Calculations on SrZnO$_{2}$ [#62] with DFT-HSE06 yield a calculated E$_{g}$^dir of 3.85 eV. As measured, SrZnO2 (Pnma) has a band gap of 3.95 eV (nanostructure, optical absorption edge).
Calculations on Li2MgMn3O8 [P4332] with DFT-HSE06 yield a calculated E$_{g}$^dir of 3.95 eV.
Calculations on AgPtF$_{6}$ [#12] with DFT-r2SCAN yield a calculated E$_{g}$^dir of 0.45 eV and a calculated band gap with SOC of 0.26 eV.
Calculations on Ba$_{2}$NdBiO$_{6}$ [#12] with DFT-HSE06 (remark: 4f levels left out) yield a calculated E$_{g}$^dir of 3.61 eV and a calculated band gap with SOC of 3.50 eV.
With DFT-HSE06, we obtain for LaYCrN$_{4}$ [#11] a calculated E$_{g}$^dir of 2.45 eV and a calculated band gap with SOC of 2.41 eV.
Calculations on K$_{2}$NaCo(CN)$_{6}$ [#14] with DFT-HSE06 yield a calculated E$_{g}$^dir of 6.86 eV and a calculated band gap with SOC of 6.85 eV.
Calculations on AgGaAl4S8 [P-42m] with DFT-HSE06 yield a calculated E$_{g}$^dir of 3.24 eV and a calculated band gap with SOC of 2.99 eV.
Calculations on Sc(HPO$_{4}$)(H$_{2}$PO$_{4}$)·H$_{2}$O [#14] with DFT-HSE06 yield a calculated E$_{g}$^dir of 6.99 eV and a calculated band gap with SOC of 6.99 eV.
Calculations on Zn$_{2}$WO$_{5}$ [#15] with DFT-r2SCAN yield a calculated E$_{g}$^dir of 2.35 eV.
Calculations on RbClO$_{3}$ [#160] with r2SCANh yield a calculated E$_{g}$^dir of 6.66 eV.
With DFT-HSE06, we obtain for Ba$_{6}$Sc$_{2}$W$_{3}$O$_{18}$ [#166] a calculated E$_{g}$^dir of 4.13 eV, a calculated band gap with SOC of 4.04 eV and a calculated SOC-corrected minimum direct gap of 4.04 eV.
Calculations on K$_{3}$AgS$_{2}$ [#167] with r2SCAN+rVV10 yield a calculated E$_{g}$^dir of 2.82 eV.
With HSEsol, we obtain for Ba$_{3}$MgMn$_{6}$Cu$_{2}$As$_{6}$Te$_{2}$ [#44] a calculated E$_{g}$^dir of 0.48 eV, a calculated band gap with SOC of 0.48 eV, a crystal density of 5.68 g/cm³ and an E$_{compound}$ − E$_{competing}$ phases of 19 meV per atom.
Calculations on KAl$_{2}$O$_{2}$(PO$_{4}$) [#15] with DFT-HSE06 yield a calculated E$_{g}$^dir of 6.59 eV and a calculated band gap with SOC of 6.51 eV.
With DFT-HSE06, we obtain for NaPdPS$_{4}$ [#140] a calculated E$_{g}$^dir of 2.56 eV and a calculated band gap with SOC of 2.25 eV.
Calculations on K$_{4}$AgBr$_{6}$ [#128] with DFT-HSE06 yield a calculated E$_{g}$^dir of 0.83 eV.
Calculations on SrHgTe$_{2}$ [#58] with DFT-HSE06 yield a calculated E$_{g}$^dir of 2.62 eV and a calculated band gap with SOC of 2.25 eV.
Calculations on NiGaW$_{2}$O$_{8}$ [#7] with r2SCAN+U yield a calculated E$_{g}$^dir of 1.31 eV.
With r2SCAN+rVV10, we obtain for LiGdBr$_{4}$ [#88] a calculated E$_{g}$^dir of 2.78 eV.
With DFT-HSE06, we obtain for ZnCo$_{4}$O$_{8}$ [#12] a calculated E$_{g}$^dir of 2.40 eV.
With DFT-HSE06, we obtain for KNaTlSb [#216] a calculated E$_{g}$^dir of 1.34 eV, a calculated band gap with SOC of 0.08 eV and a calculated SOC-corrected minimum direct gap of 1.11 eV.
Calculations on SnWO4 [P2/c] with DFT-HSE06 yield a calculated E$_{g}$^dir of 3.16 eV, a calculated band gap with SOC of 3.00 eV and a calculated SOC-corrected minimum direct gap of 3.10 eV. Measurements on SnWO4 (β, P213) find a band gap of 2.7 eV (approximate). Measurements on SnWO4 (β, cubic, P213) find a band gap of 2.6 eV.
With DFT-HSE06, we obtain for C$_{10}$H$_{12}$N$_{6}$O$_{4}$S$_{2}$ [#2] a calculated E$_{g}$^dir of 4.44 eV and a calculated band gap with SOC of 4.43 eV.
Calculations on As2Te2Se [R-3m] with DFT-HSE06 yield a calculated E$_{g}$^dir of 0.94 eV and a calculated band gap with SOC of 0.65 eV. Experimentally, As2Te2Se (amorphous) has an optical gap of 0.89 eV (optical absorption edge).
Calculations on RbUMoO$_{6}$ [#74] with r2SCAN+U yield a calculated E$_{g}$^dir of 0.15 eV and a calculated band gap with SOC of 0.17 eV.
With DFT-HSE06, we obtain for K4NaCuO2Se [P4/mmm] a calculated E$_{g}$^dir of 2.62 eV and a calculated band gap with SOC of 2.51 eV.
With DFT-HSE06, we obtain for GeS [#83] a calculated E$_{g}$^dir of 1.72 eV and a calculated band gap with SOC of 1.61 eV. Experiment gives GeS (Pnma) a smallest direct gap of 1.6 eV (single crystal, room-temperature absorption). Experiment gives GeS (orthorhombic) a band gap of 1.6 eV (indirect).
With r2SCAN+rVV10, we obtain for C$_{8}$H$_{21}$O$_{4}$PS [#2] a calculated E$_{g}$^dir of 5.93 eV.
Calculations on Cu2RhTeO6 [P-1] with r2SCAN+U yield a calculated E$_{g}$^dir of 0.53 eV and a calculated band gap with SOC of 0.43 eV.
With DFT-HSE06, we obtain for RbMnPS$_{4}$ [#140] a calculated E$_{g}$^dir of 2.46 eV.
Calculations on CaBrCl [#11] with DFT-HSE06 yield a calculated E$_{g}$^dir of 5.99 eV and a calculated band gap with SOC of 5.90 eV.
Calculations on CH$_{3}$NH$_{3}$F [#160] with r2SCAN+rVV10 yield a calculated E$_{g}$^dir of 7.04 eV.